r²SCAN gives Pt5Pd2Zn (I4/mmm) (+1.2% biaxial strain in the (100) plane) a volume of 15.1 Å³ per atom.

r2SCAN+U+rVV10 predicts that monoclinic MnTl2I2Br4 (C2/m) has a volume of 31.9 Å³ per atom.

r2SCAN+rVV10 predicts that orthorhombic NbBaKS4 (Pnma) has a volume of 28.5 Å³ per atom.

MACE-MPA-0 (machine-learned potential) predicts that Ta2MoCB2 (Pm) has a volume of 11.5 Å³ per atom.

r²SCAN gives orthorhombic silver gallium selenide (Pmn21) a volume of 25.2 Å³ per atom. Experiment gives AgGaSe2 (I-42d) a volume of 24.42 Å³/atom (diffraction).

r2SCAN+rVV10 gives hexagonal lanthanum antimonide (P63/mmc) a volume of 42.9 Å³ per atom. Experiment gives LaSb (Fm-3m) a volume of 34.35 Å³/atom (diffraction).

r²SCAN gives orthorhombic NbTiLiO5 (Cmc21) a volume of 11.7 Å³ per atom.

DFT-LDA gives trigonal Ge5SnS5Se (P3m1) (6 GPa) a volume of 18.5 Å³ per atom.

GGA-PBEsol gives hexagonal Ti2Te (P63/mmc) a volume of 19.4 Å³ per atom.

r²SCAN gives orthorhombic AuAgMg4La2 (Amm2) a volume of 25.0 Å³ per atom.

r²SCAN gives tetragonal In2Ni2Rh4BC (I4/mmm) a volume of 13.0 Å³ per atom.

r²SCAN gives tetragonal AlRh4Mg2Si (P4/mmm) a volume of 13.4 Å³ per atom.

vdW-DF3-opt1 gives tetragonal Mo2Si (I4/mcm) a volume of 14.4 Å³ per atom.

GGA-PBEsol gives cubic TlRhFeZr (F-43m) a volume of 16.1 Å³ per atom.

r2SCAN+rVV10 predicts that monoclinic ErYO6Se (P21/m) has a volume of 12.8 Å³ per atom.

r²SCAN gives rhombohedral Zn2BaLi2Si2 (R-3m) a volume of 20.1 Å³ per atom.